Simulation summary

HSE06 hybrid DFT predicts that chalcopyrite CuGaS₂ (temperature: 300) has a c-axis lattice thermal conductivity at 300 K from the Boltzmann transport equation with HSE06 of 10.15 W m⁻¹ K⁻¹. Measurements on it find a thermal conductivity of 9.3 W/(m K) (295 K).
HSE06 hybrid DFT gives MgTe₂ (space group No. 58) (temperature: 300) a c-axis lattice thermal conductivity at 300 K from the Boltzmann transport equation with HSE06 of 5.02 W m⁻¹ K⁻¹.